Comparing methods with experiment: heat capacity at 300 K

scheelite SrWO4. Calculations give 115.8 J/(K mol SrWO4) with r2SCAN, quasi-harmonic to first order, at constant pressure, with the electrons' part, if any, 115.8 J/(K mol SrWO4) with first-order quasi-harmonic phonons in HSE06 (with r2SCAN's k-mesh correction), 117 J/(K mol SrWO4) with PET-OMAD-S (machine-learned potential), 115.7 J/(K mol SrWO4) with r2SCAN meta-GGA and 116.6 J/(K mol SrWO4) with GGA-PBEsol. Experiment gives 125.5 J/(mol K) (heat capacity, 298 K).

cubic perovskite KNiF3. Calculations give 112 J/(K mol KNiF3) with r2SCAN+U, quasi-harmonic to first order, at constant pressure, with the electrons' part, if any. Experiment gives 114.2 J/(mol K) (heat capacity, cubic perovskite, 298 K).

CrB-type CaSi (Cmcm). Calculations give 46.92 J/(K mol CaSi) with GGA-PBEsol, 46.8 J/(K mol CaSi) with r2SCAN meta-GGA and 46.36 J/(K mol CaSi) with PET-OMAD-S (machine-learned potential). Measurements give 46.42 J/(mol K) (heat capacity, orthorhombic, 298.15 K).

KF (Fm-3m). Calculations give 49.2 J/(K mol KF) with r2SCAN, quasi-harmonic to first order, at constant pressure, with the electrons' part, if any, 50.18 J/(K mol KF) with PET-OMAD-S (machine-learned potential), 48.28 J/(K mol KF) with DFT-LDA, 49.4 J/(K mol KF) with GGA-PBEsol and 50 J/(K mol KF) with GGA-PBE. Measurements give 11.73 cal/(mol K) (heat capacity, 298 K) and 49 J/(mol K) (heat capacity, 298 K).

Li2SiO3 (Cmc21). Calculations give 100.4 J/(K mol Li2SiO3) with GGA-PBEsol and 101.1 J/(K mol Li2SiO3) with PET-OMAD-S (machine-learned potential). Measurements give 99.1 J/(mol K) (heat capacity, 298 K) and 23.68 cal/(mol K) (heat capacity, 298 K).

cotunnite-type CaH2 (Pnma). Calculations give 39 J/(K mol CaH2) with PET-OMAD-S (machine-learned potential), 38.7 J/(K mol CaH2) with GGA-PBEsol and 38.37 J/(K mol CaH2) with r2SCAN meta-GGA. In the lab it is 41 J/(mol K) (heat capacity, 298.15 K) and 41 J/(mol K) (heat capacity, 298 K).

mattagamite (CoTe2). Calculations give 73.8 J/(K mol CoTe2) with r2SCAN, quasi-harmonic to first order, at constant pressure, with the electrons' part, if any. Experiment gives 75.24 J/(mol K) (heat capacity, 298.15 K, adiabatic-shield calorimetry).

akimotoite (MgSiO3). Calculations give 80.5 J/(K mol MgSiO3) with GGA-PBEsol, 81 J/(K mol MgSiO3) with PET-OMAD-S (machine-learned potential) and 78.5 J/(K mol MgSiO3) with r2SCAN meta-GGA. Measurements give 78 J/(mol K) (heat capacity, ilmenite, 300 K).